Computed values

r2SCAN predicts that Ga2Si2O7 [C2/m, no. 12] (remark: doubtful: two programs disagree under PBEsol) has a min. optical phonon freq. at Γ (imag. as negative) of 96.39 1/cm.
r2SCAN predicts that CaNiCuSi2 [I-4m2, no. 119] has a min. optical phonon freq. at Γ (imag. as negative) of 119.7 1/cm.
PBEsol predicts that InGa2AlSb4 [Amm2, no. 38] ((100) plane strained biaxially by -1%) has a min. optical phonon freq. at Γ (imag. as negative) of 30.12 1/cm.
PBEsol predicts that CsLi2TeCl [I4mm, no. 107] has a min. optical phonon freq. at Γ (imag. as negative) of 53.59 1/cm, an ε_∞ (isotropic average) of 3.841, a directionally averaged long-wavelength refractive index of 1.960 and a refractive index difference n_e − n_o of -0.080.
HSE12s predicts that SrCO3 [R3m, no. 160] has a min. optical phonon freq. at Γ (imag. as negative) of 95.05 1/cm.
r2SCAN gives RbRhS2 [R-3m, no. 166] a min. optical phonon freq. at Γ (imag. as negative) of 82.56 1/cm.
PBEsol predicts that C [Fd-3m] (+1.2% uniaxial strain along [111]) has a min. optical phonon freq. at Γ (imag. as negative) of 1274 1/cm, an orientation-averaged phonon thermal conductivity at room temperature of 2229 W/(m·K), a lattice thermal conductivity perpendicular to the c axis at room temperature of 2240 W/(m·K), a lattice thermal conductivity in the c direction at room temperature of 2206 W/(m·K) and a Tr(κ_L)/3 at room temperature with zero isotopic mass variance of 3084 W/(m·K). As measured, unstrained C (Fd-3m) has a thermal conductivity of 2200 W/(m K) (300 K). As measured, unstrained C (diamond, Fd-3m) has a thermal conductivity of 2000 W/(m K).
r2SCAN+rVV10 predicts that ZrSeTe [C2/m] (+1.6% uniaxial strain along [100], other dimensions held) has a min. optical phonon freq. at Γ (imag. as negative) of 64.00 1/cm.